Computed values

We ran r2SCAN+rVV10 and HSE06 on C12H16CoN2O8 [Imm2] and found that its electronic permittivity is 2.73, its refractive index is 1.65, its birefringence is 0.171 and its electronic polarisability is 29.5 Å³ per formula unit.

We ran HSE06 on CrWF6 [R-3] and found that its electronic permittivity is 2.77, its refractive index is 1.66, its birefringence is 0.041, its reflectance below the gap is 0.062 and its electronic polarisability is 9.14 Å³ per formula unit.

When Sr4OF6 [P4_2/nmc] is calculated with r2SCAN, the electronic permittivity is 2.30, the ionic permittivity is 4.53, the refractive index is 1.52, the birefringence is 0.007, the reflectance below the gap is 0.042 and the electronic polarisability is 13.9 Å³ per formula unit.

When PbLaGaTiO6 [R3] is calculated with r2SCANh, the electronic permittivity is 5.49, the lowest optical vibration at Γ is 24 cm⁻¹ and the highest vibration at Γ, with the longitudinal shift is 782 cm⁻¹.

When KCu2H3P2O8F2 [C2/m] is calculated with PBEsol+U (remark: has imaginary modes), the electronic permittivity is 2.84, the refractive index is 1.69, the birefringence is 0.113, the reflectance below the gap is 0.065, the electronic polarisability is 18.0 Å³ per formula unit and the highest polar longitudinal frequency is 3607 cm-1.

We ran HSE06 on NiB2S4O16 [C2/c] and found that its electronic permittivity is 2.46, its refractive index is 1.57, its birefringence is 0.026, its reflectance below the gap is 0.049 and its electronic polarisability is 21.1 Å³ per formula unit.

We ran r2SCAN on Ru2HfSi [Fm-3m] and found that its electronic permittivity is 26.5, its ionic permittivity is 27.2, its refractive index is 5.14, its birefringence is 0.000, its reflectance below the gap is 0.455 and its electronic polarisability is 12.4 Å³ per formula unit.

When WSe2 [P-6m2] is calculated with r2SCAN and r2SCAN+rVV10, the electronic permittivity is 11.2, the ionic permittivity is 0.12, the refractive index is 3.34, the birefringence is 1.393, the reflectance below the gap is 0.291 and the electronic polarisability is 11.8 Å³ per formula unit. Experiment gives WSe2 (P63/mmc) a refractive index of 4.5. Experiment gives WSe2 (layered, uniaxial, P63/mmc) a size of the birefringence of 1.34 (at 1550 nm, optically negative, spectroscopic ellipsometry).

When KSbB2O6 [Cc] is calculated with r2SCAN, the electronic permittivity is 2.86, the ionic permittivity is 4.27, the refractive index is 1.69, the birefringence is 0.093, the reflectance below the gap is 0.066 and the electronic polarisability is 11.2 Å³ per formula unit.

We ran r2SCAN+U and HSE06 on WMoF6 [R-3] and found that its electronic permittivity is 2.75, its ionic permittivity is 2.01, its refractive index is 1.66, its birefringence is 0.051, its reflectance below the gap is 0.061 and its electronic polarisability is 10.0 Å³ per formula unit.

When rock-salt RbF is calculated with PBE0, the electronic permittivity is 1.97. As measured, it has an electronic permittivity of 1.93 (square of refractive index).

When Ag2Ga2TeS3 [C2] is calculated with r2SCAN, the electronic permittivity is 7.09, the ionic permittivity is 3.00, the refractive index is 2.66, the birefringence is 0.098, the reflectance below the gap is 0.206 and the electronic polarisability is 30.1 Å³ per formula unit.